orthorhombic tin tetraborate (SnB4O7) in Pmn21, #31, O-site vacancy, 4b site (0.14, 0.73, 0.77), under growth conditions most favorable to the defect by r²SCAN with HSE06 band edges (remark: further charges may be stable) -> formation energy ΔEf with the Fermi level at the center of the bandgap 3.08 eV
tetragonal Hg2Zn3S4Se in I-4m2, #119 by HSE06 -> theoretical band gap 1.25 eV
hexagonal Hf-Pt-Al compound Hf6PtAl2 in P-62m, #189, under an applied pressure of 8 GPa by HSE06 -> theoretical band gap 0.00 eV
orthorhombic silicon phosphide by r²SCAN+rVV10 and r²SCAN -> average ħω_LO 53 meV
beta-cristobalite SiO2 in I-42d, +4.5% biaxial strain in the (100) plane by non-SCC DFTB (tight binding) -> average volume per atom 15.6 A^3/atom [observed: unstrained SiO2 (P3221): volume 12.55 Å³/atom (diffraction)]
orthorhombic Ag-Ga compound Ag4Ga in Fdd2, #43 by r2SCAN -> optical reflectivity R at 450 nm 71 %, optical reflectivity R at 550 nm 77 %, optical reflectivity R at 633 nm 76 %, optical reflectivity R at 650 nm 76 %
hexagonal titanium rhodium arsenide (TiRhAs) in P-62m, #189 by r2SCAN -> resistivity–mean free path product along the worst axis 39.7 ×10⁻¹⁶ Ω m²
beta-tellurium trioxide, under biaxial strain of +1.6% in the (10-10) plane by PBEsol (remark: doubtful) -> average ε∞ 5.500, n∞ (orientational average) 2.345
cubic copper iron aluminum sulfide (CuFe4AlS8) in F-43m, #216 by r2SCAN -> density 3.81 g/cc, E_compound − E_competing phases 87 meV/atom, cohesive energy (E_coh) 4.14 eV atom⁻¹, DOS at EF 0.33 per eV per atom
triclinic lithium niobium oxide (Li8Nb2O9) in P-1, #2, O-site vacancy, 2i site at (0.42, 0.36, 0.06), under the growth conditions most favorable for the defect by r²SCAN with HSE06 band edges (remark: further charges may be stable) -> defect formation energy at the valence band maximum (q = +2) -6.06 eV, defect formation energy at the valence band maximum (q = +1) -2.33 eV, defect formation energy at the valence band maximum (q = 0) 1.97 eV
tetragonal AuGeP2 in I-42d, #122 by r2SCAN -> optical reflectivity R at 450 nm 32 %, optical reflectivity R at 550 nm 33 %, optical reflectivity R at 633 nm 34 %, optical reflectivity R at 650 nm 36 %
monoclinic lithium nickel chloride (LiNi3Cl8) in C2/m, #12 by HSE06 -> theoretical bandgap Eg for a single spin orientation 2.75 eV